{"compound": "ScCo2RhB", "space_group": "P4/mmm", "method": "r²SCAN", "average Bader volume per Sc atom [Å³]": 10.0, "average Bader volume per Co atom [Å³]": 13.2, "average Bader volume per Rh atom [Å³]": 18.0, "average Bader volume per B atom [Å³]": 7.2}
{"compound": "CaHg3F8", "space_group": "Pm-3m, no. 221", "method": "r²SCAN", "energy above the ground-state hull [meV atom⁻¹]": 0.0, "energy of cohesion [eV per atom]": 3.15, "theoretical density [g/cm^3]": 7.82, "SOC-corrected formation energy [eV per atom]": -2.254}
{"compound": "Fe4Pd4Pt", "space_group": "I4/mmm, no. 139", "method": "r²SCAN", "ħω_p (intraband, unscreened) [eV]": 5.69, "−ε′/ε″ (633 nm)": 0.20, "absorptance averaged over the solar spectrum in the opaque limit [%]": 34, "luminous transmittance of a 10 nm thick film [%]": 17, "hyperbolic bandwidth [eV]": 0.00, "average interband dielectric loss factor ε″ over the 800–2500 nm band": 35}
{"compound": "indium orthotantalate (InTaO4)", "space_group": "C2/m, no. 12", "system": "conduction electrons", "method": "r2SCAN+SOC", "peak thermoelectric power factor per relaxation time at room temperature [×10¹⁰ W/(m K² s)]": 3.3, "peak thermoelectric power factor per relaxation time at 600 K [×10¹⁰ W/(m K² s)]": 8.4, "peak thermoelectric power factor per relaxation time at 900 K [×10¹⁰ W/(m K² s)]": 14}
{"compound": "OsS2", "space_group": "Pnnm", "method": "r²SCAN", "theoretical density [g/cm^3]": 9.034, "mean nearest-neighbour distance [Å]": 2.325, "lattice parameter a [Å]": 4.560, "b-axis lattice constant [Å]": 5.659, "lattice parameter c [Å]": 3.624, "average distance from the Os site to its 6 nearest neighbors [Å]": 2.352, "experiment": "OsS2 (cubic, Pa-3): density = 9.47 g/cm³"}
{"compound": "Rb2NaZn2H5C4O14", "space_group": "P21/c, no. 14", "method": "r2SCAN+rVV10", "2p orbital population per C atom (occupied states)": 1.4, "centre of gravity of the occupied C 2p states with respect to the top of the valence band [eV]": -6.06, "2p orbital population per O atom (occupied states)": 4.9, "centre of gravity of the occupied O 2p states with respect to the top of the valence band [eV]": -3.47}
{"compound": "non-crystalline Ta2O5–BaO–GeO2–SiO2 (37.9 mol% Ta2O5, 26.2 mol% BaO, 20.7 mol% GeO2, 15.2 mol% SiO2)", "method": "r2SCAN with HSE06's shift", "remark": "a learned potential made the glass", "calculated band gap energy by the Tauc method [eV]": 5.060, "refractive index at 633 nm": 1.882}
{"compound": "γ-TiCu", "system": "at a temperature of 600 K", "method": "r²SCAN", "force from third-order IFCs as % of that from second-order IFCs at classical thermal displacements": 19, "four-phonon percentage of the total scattering rate of heat-carrying phonons": 16, "wave-like tunneling share of κ_L in percent": 4}
{"compound": "LaYBi2", "space_group": "R-3m", "system": "+1% biaxial strain in the (10-10) plane", "method": "GGA-PBEsol", "remark": "without LO-TO splitting", "maximum zone-center phonon frequency (no LO-TO splitting) [cm-1]": 155}
{"compound": "BaAu4Sb4", "space_group": "P42/n", "system": "121Sb Mössbauer spectrum", "method": "r2SCAN+rVV10", "Sb isomer shift relative to InSb [mm/s]": -1.87, "quadrupole coupling eQV_zz at the Sb site [mm/s]": 12.33, "EFG V_zz (Sb) [×10²¹ V/m²]": -28.1, "η_Q(Sb)": 0.58}
{"compound": "dinickel silicide (Ni2Si)", "space_group": "Pnma, no. 62", "method": "BEEF-vdW", "formation energy [eV per atom]": -0.52, "experiment": "formation enthalpy = -141 kJ/mol (thermochemical value of Oelsen and Samson-Himmelstjerna)"}
{"compound": "copper antimony ditelluride (CuSbTe2)", "space_group": "Pna21, no. 33", "method": "r2SCAN+rVV10", "energy above the ground-state hull [meV atom⁻¹]": 101, "energy of cohesion [eV per atom]": 2.99, "theoretical density [g/cm^3]": 6.15, "SOC-corrected formation energy [eV per atom]": 0.003}
{"compound": "Ti3IrO", "space_group": "I4/mcm", "method": "r²SCAN", "distance between the nearest titanium and oxygen atoms [Å]": 2.05, "distance between the nearest titanium and iridium atoms [Å]": 2.61}
{"compound": "Ni5GaSe2", "space_group": "I4/mmm, no. 139", "system": "ultrathin sheet, 2L", "method": "optB86b-vdW", "workfunction [eV]": 4.92}
{"compound": "Sc2SnO2", "space_group": "I4/mmm, no. 139", "method": "r2SCAN+rVV10", "cell volume per atom [Å3/atom]": 16.9}
{"compound": "SrSAt", "space_group": "C2/m, no. 12", "method": "r2SCAN shifted to the HSE06 gap+SOC", "index of refraction at 589 nm along a principal axis tilted 38° from a": 2.09, "refractive index along the b axis at 589 nm": 2.10, "refractive index at 589 nm at 23° to the c axis": 2.62}